DFT results

cubic AuIn5S8 (space group No. 216), conduction-band electrons; r2SCAN + spin-orbit coupling (remark: The undoped crystal's own electrons and holes change the coefficient by 10 μV/K or more up to 10¹⁸ per cm³ at 300 K, up to 10¹⁹ at 600 K and up to 10¹⁹ at 900 K, and the second set's often at heavier doping and lower temperature too. Those values hang on the gap, and on giving electrons and holes the same relaxation time. r2SCAN usually makes a gap too narrow. HSE06 gives these bands a gap of 0.56 eV); S at carrier concentration 1e+18 cm⁻³ and T = 900 K: -80 μV K⁻¹; S at carrier concentration 1e+19 cm⁻³ and T = 900 K: -83 μV K⁻¹; S at carrier concentration 1e+20 cm⁻³ and T = 900 K: -67 μV K⁻¹
hexagonal BaPbSi3O9 (space group No. 188); r2SCAN; 5p orbital population per Ba atom (occupied states): 5.9; mean energy of the filled barium 5p states measured from the valence band edge: -10.19 eV; 6s orbital population per Pb atom (occupied states): 0.8; mean energy of the filled lead 6s states measured from the valence band edge: -7.44 eV; 6p orbital population per Pb atom (occupied states): 0.9; mean energy of the filled lead 6p states measured from the valence band edge: -3.95 eV
orthorhombic Sc4NiGe3 (space group No. 25); r2SCAN; imaginary part of the interband dielectric function at 0.5 eV: 54; imaginary part of the interband dielectric function at 0.75 eV: 48; imaginary part of the interband dielectric function at 1 eV: 28; imaginary part of the interband dielectric function at 1.25 eV: 22; imaginary part of the interband dielectric function at 1.5 eV: 22; imaginary part of the interband dielectric function at 2 eV: 14
monoclinic Pd5Pt2Au5 (space group No. 12); r2SCAN; color coordinate L*: 83; CIELAB a* (+ red, − green): 1; b* value: 6; C*ab: 6
tetragonal FePtPdNi (space group No. 119); PBEsol; orbital moment of the most magnetic element: 0.081 Bohr magnetons
rhombohedral Zr4SnS8 (space group No. 166); HSE06; calculated band gap with SOC: 0.00 eV
monoclinic BiNb3O9 (space group No. 11); r2SCAN; bulk modulus under hydrostatic loading: 114 GPa
tetragonal BaPtSi3 (space group No. 107), (001) slab, Pt-terminated, with 2 Si beneath; r2SCAN; work function Φ: 4.96 eV
monoclinic K3Ta2BS11 (space group No. 9); r2SCAN+rVV10; ⟨q_Bader⟩(K): 0.85 e; ⟨q_Bader⟩(Ta): 2.10 e; ⟨q_Bader⟩(B): 1.72 e; ⟨q_Bader⟩(S): -0.77 e
Rb2N2F (space group C2/m); HSE06; maximum absolute local magnetic moment on N (atomic-sphere integration): 0.14 Bohr magnetons
Ru3Si (space group P4/mmm); r2SCAN; Fermi-level density of states: 0.61 per eV per atom
Ca3AgAu3 (space group Imm2); r2SCAN; zz component of the Ag electric-field-gradient tensor in its principal axis system: 8.56 ×10²¹ V/m²; Ag-site field-gradient asymmetry parameter: 0.69
monoclinic Ca5AgCl12 (space group No. 12); r2SCAN+rVV10 shifted to the HSE06 gap; calculated excess of the optical onset over the energy gap: 0.62 eV; α at 589 nm (direct transitions only): 0.15 per μm; ideal solar cell efficiency η (thickness L = 0.5 μm, direct absorption): 12.6 %
monoclinic ordered Sn0.25Ge0.75Se0.5S0.25Te0.25 (space group No. 6); HSE06 (remark: doubtful: it includes the strain energy of another functional's geometry); mixing enthalpy with respect to Pm SnGe3Se3Te and Pm SnGe3S3Te: 5.508 meV per atom
B2 HfRu (space group No. 221); r2SCAN+D4; cell volume per atom: 16.8 Å3/atom [observed: volume = 16.77 Å³/atom (diffraction)]
Pb4SSe2Te (space group P2/m); HSE06; calculated largest gap near EF: 0.633 eV; calculated E_LUMO − E_HOMO: 0.633 eV